KLaNb2O6 in I-42m, No. 121; vdW-DF-C09; DOS near EF (about ±0.2 eV) 0.280 states/eV per atom
Pd4Mg3Al in I4/mmm, No. 139; PBEsol; DOS near EF (about ±0.2 eV) 0.411 states/eV per atom; Voigt–Reuss–Hill shear modulus 29.57 GPa; Young's modulus (Voigt–Reuss–Hill average) 81.84 GPa; elastic constant C11 187.8 GPa; elastic constant C12 53.16 GPa; elastic constant C13 112.7 GPa
Ni3Ag7 in C2/m, No. 12; vdW-DF (remark: doubtful: the average over energy may be far from the value at the Fermi level itself, and can even change the other way); DOS near EF (about ±0.2 eV) 0.684 states/eV per atom
(110)-oriented CoNi2Cu surface in P4/mmm, No. 123, 5.2 Å thick film; PBEsol; DOS near EF (about ±0.2 eV) 1.242 states/eV per atom; spin polarisation of the electronic states near the Fermi level -73.04 %; largest local magnetic moment (spin contribution) 1.936 μB
RuCu2 in P-3m1, on the lattice of NiCu2; PBEsol; DOS near EF (about ±0.2 eV) 0.749 states/eV per atom; mean magnitude of the group velocity on the Fermi surface 4.805 10⁵ m/s
CoPt3Al4 in R3, No. 146; r2SCAN; DOS near EF (about ±0.2 eV) 0.584 states/eV per atom
URuGa5 in P4/mmm; LDA (remark: not the ground state); DOS near EF (about ±0.2 eV) 0.923 states/eV per atom; spin polarisation of the electronic states near the Fermi level -5.12 %
Hf2Se3 in C2/m, No. 12; mBEEF; DOS near EF (about ±0.2 eV) 0.423 states/eV per atom
TiSiC2 in Pmm2; r²SCAN+rVV10; DOS near EF (about ±0.2 eV) 0.343 states/eV per atom
TiNb4CN4 in P3m1, No. 156; r2SCAN; DOS near EF (about ±0.2 eV) 0.473 states/eV per atom
(001)-oriented UTcC2 surface in Pnma, No. 62, 11.0 Å thick film; HSEsol; DOS near EF (about ±0.2 eV) 0.632 states/eV per atom
Ru3NiAl4 in Cmmm, No. 65; r2SCAN; DOS near EF (about ±0.2 eV) 0.484 states/eV per atom
Ti2Al2C3 in C2/m, No. 12; PBEsol; DOS near EF (about ±0.2 eV) 0.384 states/eV per atom
SrPt2Ge in P63/mmc, (10-10) surface, 3.8 Å film; r²SCAN+SOC (remark: doubtful); DOS near EF (about ±0.2 eV) 0.604 states/eV per atom
Y2AuPd in Fm-3m, No. 225, cell parameters taken from Y2RhPd; HSE06; DOS near EF (about ±0.2 eV) 0.514 states/eV per atom; mean magnitude of the group velocity on the Fermi surface 7.275 10⁵ m/s
LaBr2 in R3m, No. 160, ε_biax = -1.2% in the (0001) plane; rVV10 (remark: doubtful: the average over energy may be far from the value at the Fermi level itself, and can even change the other way); DOS near EF (about ±0.2 eV) 1.492 states/eV per atom
HfTi3Ge4 in Pmmm, No. 47; rev-vdW-DF2; DOS near EF (about ±0.2 eV) 0.503 states/eV per atom
(11-20)-oriented SrPtAs surface in P-6m2, No. 187, 10.6 Å thick film; r²SCAN+SOC; DOS near EF (about ±0.2 eV) 0.477 states/eV per atom
Fe3Sn in P63/mmc, +1% uniaxial strain along [1-100]; PBEsol; DOS near EF (about ±0.2 eV) 0.665 states/eV per atom; spin polarisation of the electronic states near the Fermi level -5.85 %; largest local magnetic moment (spin contribution) 2.252 μB; energy relative to the unstrained structure 0.659 meV/atom; tension-positive uniaxial stress 1.452 GPa; vs expt.: unstrained Fe3Sn (P63/mmc): ordered moment = 2.2 μB (for Fe, saturation magnetisation)
CoB in Pnma, No. 62, ε_biax = +1.5% in the (100) plane; r2SCAN; DOS near EF (about ±0.2 eV) 0.165 states/eV per atom; energy relative to the unstrained structure 5.402 meV/atom; mean biaxial stress (tension positive) 7.849 GPa
Ba2IrO4 in I4/mmm, No. 139, ε_biax = -0.8% in the (100) plane; PBEsol; DOS near EF (about ±0.2 eV) 0.504 states/eV per atom; energy relative to the unstrained structure 1.274 meV/atom; mean biaxial stress (tension positive) -1.756 GPa
perovskite Ti3AlC; optB88-vdW; DOS near EF (about ±0.2 eV) 0.601 states/eV per atom
MgAu5Zn2 in I4/mmm, No. 139; vdW-DF3-opt2; DOS near EF (about ±0.2 eV) 0.231 states/eV per atom
NbWO4 in P2/m, No. 10; LDA; DOS near EF (about ±0.2 eV) 0.576 states/eV per atom